Computed values

compound  symmetry  case  method  mean atomic volume [Å^3/atom]  experimental value
GeSb2Se4  I-4m2  -  SevenNet-0 (machine-learned potential)  27  -
hexagonal CdTe  -  at 3 GPa  PET-MAD-S 1.6 (machine-learned potential)  33  CdTe (F-43m) at ambient pressure: volume 34.01 Å³/atom (diffraction)
URe2B2C  Immm  -  r²SCAN  13  -
BaSr4CaO6 (barium strontium calcium oxide)  P3m1  -  HSE06  17  -
zinc-blende BeTe  -  -  GGA-PBEsol  22  -
CdZnS2Cl  P-3m1  -  rev-vdW-DF2  22  -
Ruddlesden-Popper Sr2TiO4  I4/mmm  -2% biaxial strain in the (001) plane  GGA-PBEsol  13  unstrained Sr2TiO4 (I4/mmm): volume 13.58 Å³/atom (diffraction)
intermetallic CoNiAl2  P4/mmm  -  SevenNet-0 (machine-learned potential)  12  -
plumboselite (Pb3O2(SeO3))  Cmc21  -  r²SCAN+rVV10  18  volume 17.99 Å³/atom (296 K, diffraction)
ErTa4C5 (erbium tantalum carbide)  R-3m  -  r²SCAN  12  -
K6F7  P-1  -  r²SCAN+rVV10  19  -
Ni2Ga3  P-3m1  -  r²SCAN  14  volume 13.89 Å³/atom (diffraction)
intermetallic Zr2Rh2PbBi  P-4m2  -  r²SCAN  22  -
intermetallic Ag2CuSn  I-4m2  -  r²SCAN  17  -
TiTe  P-6m2  -  r²SCAN  21  TiTe (P63/mmc): volume 20.34 Å³/atom (diffraction)
BaP2N4  Imm2  -  r²SCAN  13  -
HfCoH6 (hafnium cobalt hydride)  F-43m  -  r²SCAN  7  -
Fe2IrPt  I4/mmm  -  r²SCAN  14  -
KNaZnO2 (potassium sodium zinc oxide)  C2/c  -  r²SCAN  15  KNaZnO2 (P21/c): volume 15.13 Å³/atom (diffraction)
CsKNi2F6 (cesium potassium nickel fluoride)  P4/mmm  -  r²SCAN+U  14  -
AlPO4  P-1  -  r²SCAN+rVV10  14  AlPO4 (P3221): volume 12.88 Å³/atom (298 K, diffraction)
RbScTe2 (rubidium scandium telluride)  R-3m  -  r²SCAN+rVV10  34  -
Cs2NbSeBr5  I4mm  -  r²SCAN+rVV10  34  -
Ca3WO6  R-3c  -  r²SCAN+U  14  Ca3WO6 (P21/c): volume 12.91 Å³/atom (diffraction)